NiPdGaF6 in C2/c, #15 | r²SCAN+U | elastic stiffness constant C44: 13.0 GPa | elastic stiffness constant C55: 12.1 GPa | elastic stiffness constant C66: 25.0 GPa | elastic stiffness constant C15: 7.0 GPa | elastic stiffness constant C25: -2.1 GPa | elastic stiffness constant C35: 5.5 GPa
BiInS3 in R-3, #148 | HSE06 | calculated band gap: 1.9 eV [measured: BiInS3 (Pnma): band gap = 1.3 eV (film, 500 nm, optical absorption)]
ScMgB in R-3m, #166 | r2SCAN | m(Sc): 0.14 Bohr magnetons
BiPt4Te8 in R-3m, #166 | r²SCAN+rVV10 | Bi 6s partial density of states at the Fermi level per eV per Bi atom: 0.034 | Bi 6p partial density of states at the Fermi level per eV per Bi atom: 0.87 | Pt 5d partial density of states at the Fermi level per eV per Pt atom: 0.28 | Te 5s partial density of states at the Fermi level per eV per Te atom: 0.035 | Te 5p partial density of states at the Fermi level per eV per Te atom: 0.27
BiIn2GaS6 in P21/m, #11, (001) surface plane, outermost layer S, subsurface S and Bi, from the bulk band edges | HSE06 | E_vac − E_CBM: 3.9 eV
Ti4FeCoIn2 in P-1 | HSE03 (remark: doubtful: it includes the strain energy of another functional's geometry) | mixing energy relative to Ti2CoIn and Ti2FeIn in the C2/m structure: 15.24 meV atom⁻¹
MgAl2TiO6 in R3, #146 | r2SCAN (remark: signs depend on the cell's orientation) | second-harmonic generation coefficient d11: 4.01 pm/V | second-harmonic generation coefficient d33: 3.35 pm/V | second-harmonic generation coefficient d22: -1.06 pm/V | second-harmonic generation coefficient d31: -0.23 pm/V
Ca2Ni3PdGe4 in P-4m2, #115 | r2SCAN | hyperbolic bandwidth: 0.00 eV | interband ε2 averaged over 800–2500 nm: 42
SmAgPb in P63mc, #186 | HSE06 | σaa/τ at zero doping and T = 300 K: 83 ×10¹⁸ per Ω m s | σaa/τ at zero doping and T = 600 K: 83 ×10¹⁸ per Ω m s | σaa/τ at zero doping and T = 900 K: 83 ×10¹⁸ per Ω m s | intrinsic electrical conductivity in the c direction divided by the relaxation time at 300 K: 32 ×10¹⁸ per Ω m s | intrinsic electrical conductivity in the c direction divided by the relaxation time at 600 K: 34 ×10¹⁸ per Ω m s | intrinsic electrical conductivity in the c direction divided by the relaxation time at 900 K: 36 ×10¹⁸ per Ω m s
In2WN2 in Pmm2, #25 | r²SCAN+rVV10 | mass density: 9.65 g/cm3 | formation energy ΔEcp relative to the most competing phases: 43 meV atom⁻¹ | cohesive energy: 4.95 eV atom⁻¹ | total DOS at the Fermi energy: 0.18 per eV per atom
BSeS in P-1, #2 | r²SCAN with spin–orbit coupling | SOC-induced valence-band spin splitting: 0.00 meV | linear spin-splitting coefficient for holes: 0.00 eV Å | spin splitting of the conduction band: 0.00 meV | spin-splitting parameter α of the conduction band: 0.00 eV Å
Cd4HgTe5 in I-4, #82 | PET-OMAD-S (machine-learned potential) | elastic constant C44: 18.67 GPa | Hill-averaged Poisson ratio: 0.357 | longitudinal sound velocity vl (polycrystalline): 3.035 km s⁻¹ | transverse elastic wave velocity in the polycrystal: 1.431 km s⁻¹ | ΘD (elastic): 147.6 K